DFT results

1. NbB3 (space group P6/mmm): r2SCAN magnetic moment per atom 0.00 μ_B/atom
2. Mg2Mn2CrO8 (space group C2/m): r2SCAN+U (remark: the magnetic order is undecided) maximum local magnetic moment 2.69 Bohr magnetons, saturation magnetization 0.66 T, E(lowest non-FM order) − E(FM) 0.0 meV per magnetic atom
3. TlSbO3 (space group P-31c): r2SCAN+rVV10 bulk modulus B 43 GPa
4. NaNO2 (space group Imm2): r2SCAN theoretical density 2.21 g/cm3, decomposition energy ΔEd (compound minus competing phases) 29 meV per atom, energy of cohesion 3.82 eV per atom [observed: density 2.168 g/cm³ (β, 298 K)]
5. half-Heusler ScNiSb (space group F-43m), -0.5% biaxial strain in the (111) plane: PBEsol (remark: doubtful: the gap is so narrow that the bands may be inverted) directionally averaged hole effective mass (harmonic mean) 0.360 m_e
6. CuFe(BO3)2 (space group R-3): r2SCAN+U theoretical density 4.50 g/cm3, decomposition energy ΔEd (compound minus competing phases) 42 meV per atom
7. PtSnSe (space group Pca21): r2SCAN theoretical density 10.35 g/cm3, decomposition energy ΔEd (compound minus competing phases) -105 meV per atom, energy of cohesion 4.46 eV per atom
8. SrI2 (space group Fm-3m): PET-OMat-S (machine-learned potential) volume per atom 43.9 A^3/atom [observed: SrI2 (Pbca): volume 41.45 Å³/atom (diffraction)]
9. Zr3NbN4 (space group Cmmm): PBE formation energy per atom -1.55 eV per atom
10. FeCrF6 (space group Fm-3m): r2SCAN+U theoretical density 3.27 g/cm3
11. KPt2Po3 (space group R-3m): r2SCAN+rVV10 theoretical density 9.43 g/cm3, decomposition energy ΔEd (compound minus competing phases) 26 meV per atom, energy of cohesion 3.85 eV per atom, density of states at the Fermi level 0.02 per eV per atom
12. Zn2NF (space group Pmc21): r2SCAN+rVV10 formation energy per atom -1.02 eV per atom
13. BiCuSe2 (space group Pnma): r2SCAN+rVV10 formation energy per atom -0.31 eV per atom [observed: BiCuSe2 (phase not stated): formation enthalpy -105.9 kJ/mol, or -0.2744 eV/atom (298 K, EMF)]
14. TiVGe2Si2 (space group F222): LDA (remark: doubtful: it includes the strain energy of another functional's geometry) formation energy per atom -0.46 eV per atom
15. Cu2MnGa (space group P4/nmm): r2SCAN+rVV10 maximum local magnetic moment 3.75 Bohr magnetons, saturation magnetization 0.00 T, magnitude of the spin polarisation of the Fermi-level density of states 0.0 %, E(lowest non-FM order) − E(FM) -10 meV per magnetic atom
16. Na3Sm2Ru3O12 (space group P-1): HSE06 (remark: 4f levels left out) calculated VBM–CBM gap 0.00 eV
17. Al2SeS, 2D form: HSE06@PBE calculated minimum vertical band gap 3.470 eV
18. Janus SnSSe (space group P3m1), sheet, 3 layers: rev-vdW-DF2 (remark: doubtful) VBM depth below vacuum 6.55 eV
19. PdPtTe3 (space group R-3m): optB86b-vdW formation energy per atom -0.35 eV per atom
20. InGaN2 (space group R3m), +0.5% uniaxial strain along [0001]: PBE+D3 strain energy 0.221 meV per atom, axial stress under uniaxial loading (tensile positive) 1.307 GPa
21. Cs2S3 (space group Cmc2_1): G0W0@r2SCAN smallest direct quasiparticle gap from G0W0 on top of r2SCAN 3.44 eV, ΔEg (direct minus fundamental, G0W0 from r²SCAN) 0.05 eV
22. CsW2O6 (space group Imma): r2SCAN+U volume per atom 15.4 A^3/atom
23. L12-ordered NiPd3: r2SCAN maximum local magnetic moment 1.05 Bohr magnetons, saturation magnetization 0.42 T, magnitude of the spin polarisation of the Fermi-level density of states 71 %, E(lowest non-FM order) − E(FM) 77 meV per magnetic atom
24. Sn3Sb2Te3 (space group Pm-3m): r2SCAN theoretical density 6.57 g/cm3, decomposition energy ΔEd (compound minus competing phases) 98 meV per atom, energy of cohesion 2.81 eV per atom, density of states at the Fermi level 0.27 per eV per atom